{"compound": "AlTi3N5", "space_group": "I41/amd", "method": "r2SCAN", "volume [Å^3/atom]": 10.2}
{"compound": "PtV2S6", "space_group": "C2/m", "method": "r²SCAN+rVV10", "volume [Å^3/atom]": 17.6}
{"compound": "TlMg2InCl6", "space_group": "C2/c", "method": "r²SCAN+rVV10", "volume [Å^3/atom]": 28.9}
{"compound": "PbCdSe2", "space_group": "P63mc", "method": "PBEsol", "volume [Å^3/atom]": 29.5}
{"compound": "RbAuBr3", "space_group": "C2/m", "method": "r²SCAN+rVV10", "volume [Å^3/atom]": 32.4, "experiment": "volume = 33.93 Å³/atom (diffraction)"}
{"compound": "Ga2Al4P3As3", "space_group": "Pmm2", "method": "LDA", "volume [Å^3/atom]": 21.2}
{"compound": "ordered Rb0.5Li0.5Br", "space_group": "P4/nmm", "method": "BEEF-vdW", "volume [Å^3/atom]": 32.6, "experiment": "Rb0.5Li0.5Br (Cmcm): volume = 31.56 Å³/atom (diffraction)"}
{"compound": "BaIn2H2", "space_group": "P-3m1", "method": "r2SCAN", "volume [Å^3/atom]": 21.4}